formula; space group; system; functional; result; experiment
body-centered cubic vanadium metal (V); -; -; GGA-PBEsol; "direction-averaged CLTE at 300 K 8.068 10⁻⁶/K; Gruneisen gamma at 300 K 1.537; heat capacity Cp at 300 K 24.59 J/(mol K); entropy at 298.15 K 29.99 J/(mol K)"; linear thermal expansion coefficient 8.4 10⁻⁶/K (bcc, 273 to 373 K), Grüneisen parameter 1.29, heat capacity 24.9 J/(mol K) (bcc, 298 K), standard entropy 28.9 J/(mol K) (bcc, 298 K)
cubic Au1 Lu1 Sn1; F-43m, #216; -; GGA-PBEsol; "minimum optical phonon frequency ω_min at the Γ point (imaginary modes negative) 132.1 cm-1; direction-averaged CLTE at 300 K 10.34 10⁻⁶/K; Gruneisen gamma at 300 K 1.739; heat capacity Cp at 300 K 74.25 J/(mol K); entropy at 298.15 K 126.51 J/(mol K)"; -
orthorhombic Al1 Li1 Po1 Te1; I2₁2₁2₁, #24; -; PET-MAD, harmonic, on a structure that the potential relaxed and DFT didn't; "ω_upper/ω_lower of the lowest phonon gap (MLIP, 1 if none) 1.12; EZP (ML potential) 34.2 meV/atom; vibrational entropy at 298 K by a learned potential 147.2 J/(mol K)"; -
AlB2-type HfB2; P6/mmm; at 10 GPa; GGA-PBEsol; "minimum optical phonon frequency ω_min at the Γ point (imaginary modes negative) 472.9 cm-1; direction-averaged CLTE at 300 K 3.962 10⁻⁶/K; α⊥c(300 K) 3.275 10⁻⁶/K; linear thermal expansivity along c at 300 K 5.338 10⁻⁶/K; Gruneisen gamma at 300 K 1.312; heat capacity Cp at 300 K 46.77 J/(mol K)"; "HfB2 (AlB2 type, P6/mmm) at ambient pressure: heat capacity 49.45 J/(mol K); HfB2 (P6/mmm) at ambient pressure: linear thermal expansion coefficient 5.7 10⁻⁶/K, linear thermal expansion coefficient 6.39 10⁻⁶/K (polycrystal, in the basal plane, 298 to 1023 K, high-temperature X-ray diffraction), linear thermal expansion coefficient 6 10⁻⁶/K (along c, 300 K, high-temperature X-ray powder diffraction)"
calcite-type aluminium orthoborate (AlBO3); -; -; PET-OMAD, quasi-harmonic to first order, at constant pressure (on a structure that the potential relaxed and DFT didn't); constant-pressure heat capacity at 300 K from a machine-learning potential 73.5 J/(mol K); -
KLaO2; R-3m; -; PBEsol, harmonic, at constant volume; PBEsol harmonic phonon heat capacity CV at 298 K 90.0 J/(mol K); -
rock-salt muriate of potash (KCl); Fm-3m, #225; at 8 GPa; PET-OMAD-S (machine-learned potential); "direction-averaged CLTE at 300 K 10.27 10⁻⁶/K; Gruneisen gamma at 300 K 1.038; heat capacity Cp at 300 K 47.46 J/(mol K); entropy at 298.15 K 68.26 J/(mol K)"; "KCl (Fm-3m) at ambient pressure: heat capacity 51.3 J/(mol K) (298.15 K, evaluated compilation), standard entropy 82.68 J/(mol K) (298 K); KCl (halite, Fm-3m) at ambient pressure: Grüneisen parameter 1.45; KCl (rocksalt, Fm-3m) at ambient pressure: linear thermal expansion coefficient 36.5 10⁻⁶/K"
tetragonal Al1 Ge2 Sm2; P4/mbm, #127; -; a learned potential, quasi-harmonic to first order, at constant pressure, on a structure that the potential relaxed and DFT didn't; constant-pressure heat capacity at 300 K from a machine-learning potential 122.0 J/(mol K); -
tetragonal Cd3 S1 Te2; I-4m2, #119; -; PET-OMAD-S (machine-learned potential); "minimum optical phonon frequency ω_min at the Γ point (imaginary modes negative) 31.64 cm-1; direction-averaged CLTE at 300 K 4.062 10⁻⁶/K; Gruneisen gamma at 300 K 0.419; heat capacity Cp at 300 K 144.42 J/(mol K); entropy at 298.15 K 265.26 J/(mol K)"; -
NbAs2; C2/m; -; PET-OMAD-S (machine-learned potential); "minimum optical phonon frequency ω_min at the Γ point (imaginary modes negative) 131.1 cm-1; direction-averaged CLTE at 300 K 8.145 10⁻⁶/K; Gruneisen gamma at 300 K 1.369; heat capacity Cp at 300 K 70.59 J/(mol K); entropy at 298.15 K 90.75 J/(mol K)"; -
cubic Be₂C (diberyllium carbide); Fm-3m, #225; -; GGA-PBE; "minimum optical phonon frequency ω_min at the Γ point (imaginary modes negative) 634.1 cm-1; direction-averaged CLTE at 300 K 6.805 10⁻⁶/K; Gruneisen gamma at 300 K 1.301; heat capacity Cp at 300 K 39.03 J/(mol K); entropy at 298.15 K 19.509 J/(mol K)"; linear thermal expansion coefficient 10.5 10⁻⁶/K (293 to 873 K), heat capacity 43.35 J/(mol K) (300 K), standard entropy 16.3 J/(mol K) (298 K)
L12 TmTl₃; -; -; PBEsol, quasi-harmonic to first order, at constant pressure; Cp at 300 K (PBEsol) 104.4 J/(mol K); -
Ag2V3SeS6; P-62m; -; PBEsol+DMFT at 600 K with a fixed double counting; "minimum of the magnetic-ion character at the VBM and at the CBM (DMFT, 0 if gapless or if the gap is set by a wide band) 0.0 %; electronic heat capacity coefficient by DMFT 18 mJ/(mol K²)"; -
rock-salt CaSe; Fm-3m; at 1 GPa; GGA-PBEsol; "direction-averaged CLTE at 300 K 13.51 10⁻⁶/K; Gruneisen gamma at 300 K 1.438; heat capacity Cp at 300 K 48.24 J/(mol K); entropy at 298.15 K 68.52 J/(mol K)"; "CaSe (B1, Fm-3m) at ambient pressure: standard entropy 67 J/(mol K) (298.15 K); CaSe (Fm-3m) at ambient pressure: heat capacity 11.5 cal/(mol K) (298.15 K)"
cubic LiF (lithium fluoride); Fm-3m, #225; -; LDA; "direction-averaged CLTE at 300 K 27.58 10⁻⁶/K; Gruneisen gamma at 300 K 1.649; heat capacity Cp at 300 K 40.90 J/(mol K); entropy at 298.15 K 32.44 J/(mol K)"; linear thermal expansion coefficient 35 10⁻⁶/K, Grüneisen parameter 1.598 (rock salt, single crystal, 295 K, from expansion, bulk modulus and heat capacity), heat capacity 41.92 J/(mol K) (293 K), standard entropy 35.9 J/(mol K) (cubic, 298 K)
cubic Ag3 Li1; Pm-3m, #221; -; GGA-PBEsol; "direction-averaged CLTE at 300 K 18.78 10⁻⁶/K; Gruneisen gamma at 300 K 1.964; heat capacity Cp at 300 K 97.36 J/(mol K); entropy at 298.15 K 144.84 J/(mol K)"; -